Simulation summary

With r²SCAN, we obtain for AlN2V (space group No. 166) a volume of 8.7 Å³ per atom.
Calculations on Cu2O4TlV (space group No. 114) with r²SCAN yield a volume of 16.0 Å³ per atom.
As measured, unstrained InP (F-43m) has a volume of 25.03 Å³/atom (diffraction). Calculations on InP (-2.25% uniaxial strain along [001]) with PET-OMat-S (machine-learned potential) yield a volume of 26.3 Å³ per atom.
Calculations on BaCo2O4 (space group P212121) with r2SCAN+U yield a volume of 15.5 Å³ per atom.
With r²SCAN, we obtain for delafossite CoO2Pt a volume of 10.2 Å³ per atom.
Calculations on ordered Mg0.5Zn0.5Se (space group No. 156) with GGA-PBEsol yield a volume of 24.3 Å³ per atom.
Calculations on ordered NaBr0.5Cl0.5 (space group No. 123) with GGA-PBE yield a volume of 25.5 Å³ per atom.
Experiment gives CsF (Fm-3m) a volume of 27.11 Å³/atom (diffraction). Calculations on rock-salt CsF (space group Fm-3m) with PET-OMAD-S (machine-learned potential) yield a volume of 26.3 Å³ per atom.